When holes in the valence band of monoclinic strontium aluminate is calculated with HSE06+SOC (remark: The holes are so heavy that they may hop rather than move in bands, which the calculation assumes), the max. power factor/τ (T = 300 K) is 4.9 ×10¹⁰ W/(m K² s), the max. power factor/τ (T = 600 K) is 6.2 ×10¹⁰ W/(m K² s) and the max. power factor/τ (T = 900 K) is 7.1 ×10¹⁰ W/(m K² s).
We ran HSE06 on K2MnV2O7 (P-421m) and found that its highest Mn on-site moment magnitude within atom-centered spheres is 4.03 μ_B.
When HgP2 (Pna21, no. 33) is calculated with HSE06+SOC, the thermopower of the undoped material at 900 K assuming DOS-proportional scattering is 48 uV/K.
We ran r2SCAN on InAgRuSc (F-43m, no. 216) (remark: metallic, and in good metals electrons carry most of the heat) and found that its Pugh's ratio B/G is 5.03, its speed of sound (longitudinal) is 4.36 km/s, its transverse speed of sound is 1.73 km/s, its average sound velocity is 1.96 km/s, its characteristic Debye temperature Θ is 224 K and its κ_ph,min is 0.64 W/(m K).
When TiNiAuAl (F-43m) is calculated with r2SCAN, the stiffness matrix element C11 is 176 GPa, the stiffness matrix element C12 is 160 GPa and the stiffness matrix element C44 is 61.2 GPa.
When a (100) slab of ZnHgCdS3 (P21, no. 4) (film thickness 6.0 Å) is calculated with BEEF-vdW, the calculated VBM–CBM gap is 1.84 eV.
When double perovskite calcium magnesium tungstate (temperature: 600 K) is calculated with r2SCAN, the phonon frequency below which 50% of the heat is carried is 73 cm-1 and the phonon frequency below which 90% of the heat is carried is 290 cm-1.
We ran r2SCAN on a (10-1) slab of iron monosilicide (P21/c, no. 14) and found that its E_vac − E_F is 4.61 eV.
When strontium metasilicate (P212121, no. 19) is calculated with r2SCAN, the frequency ω of the strongest infrared-active mode is 992 cm-1, the intensity of the strongest IR band is 524 km/mol, the total IR intensity is 3011 km/mol and the max. polar LO freq. is 1100 cm-1.
We ran r2SCAN on Ni15Mn4Nb (P4/mmm, no. 123) and found that its electronic density of states at the Fermi level N(E_F) is 0.47 per eV per atom.
When Na4Cr3UO14 (P-1) is measured, the volume is 14.53 Å³/atom (diffraction). When Na4Cr3UO14 (P-1) is calculated with r²SCAN+rVV10, the mean atomic volume is 13.9 Å³ per atom.
We ran rev-vdW-DF2 on CoW6Ta (P4/mmm, no. 123) and found that its net spin moment is 0.19 μB/atom.
When Cd4MgSe5 (R3m, no. 160) is calculated with r2SCAN (remark: doubtful: two programs disagree under PBEsol), the κ_ph ∥ c at 300 K is 5.188 W/(m K).
When PbSnSr2Si (Pm, no. 6) ((010) in-plane biaxial strain of +1.2%) is calculated with HSE06 (remark: without LO-TO splitting), the top zone-centre optical mode is 281 cm-1.
We ran diffusion Monte Carlo on cohesion (with LDA's fixed nodes, against r²SCAN+rVV10) on sinoite (disilicon dinitride oxide) and found that its ΔE_coh (DMC − DFT) is -0.06 eV per atom.
When PtTiSc2N (P4/mmm, no. 123) is calculated with r2SCAN, the CIE L* is 73, the CIELAB a* (+ red, − green) is 0.00, the colour coordinate b* is 4 and the chroma in the CIE L*a*b* colour space is 4.
We ran r2SCAN on the (100) surface of MgAl2S4 (Pnma) (ending in Mg over 2 S, from the bulk band edges) and found that its surface ionization energy is 6.95 eV.
When NaRuS2 (P-3m1) is calculated with LDA, the mean atomic volume is 17.1 Å³ per atom.
We ran r2SCAN on IrRhY (Imma, no. 74) and found that its 400–700 nm absorption cross section per volume of a sphere in water in the small-particle limit is 12 μm²/μm³ and its 700–1350 nm absorption cross section per volume of a sphere in water in the small-particle limit is 2.9 μm²/μm³.
We ran r2SCAN on Ca2HfO4 (P-62m) and found that its formation energy per atom is -3.50 eV per atom.
As measured, GaAsO4 (P3121) has a volume of 13.63 Å³/atom (293 K, diffraction). When α-quartz-type gallium orthoarsenate is calculated with optB86b-vdW, the mean atomic volume is 13.7 Å³ per atom.
We ran r²SCAN+U on V3FeZn2O8 (R-3m, no. 166) and found that its convex hull distance ΔE_hull is 1 meV/atom and its theoretical density is 5.20 g/cm^3.
When Ga3PdLa2Ge4 (P-4m2, no. 115) is calculated with r2SCAN, the main component V_zz of the EFG tensor at La is 3.08 ×10²¹ V/m², the η_Q(La) is 0.25, the magnitude of C_Q(La) is 15.3 MHz, the position of the highest-frequency peak in the lanthanum NQR spectrum is 3.27 MHz, the main component V_zz of the EFG tensor at Pd is -2.31 ×10²¹ V/m² and the η_Q(Pd) is 0.00.
When C5H10N2O6 (P21, no. 4) is calculated with HLE17, the calculated direct gap E_g,dir is 5.213 eV.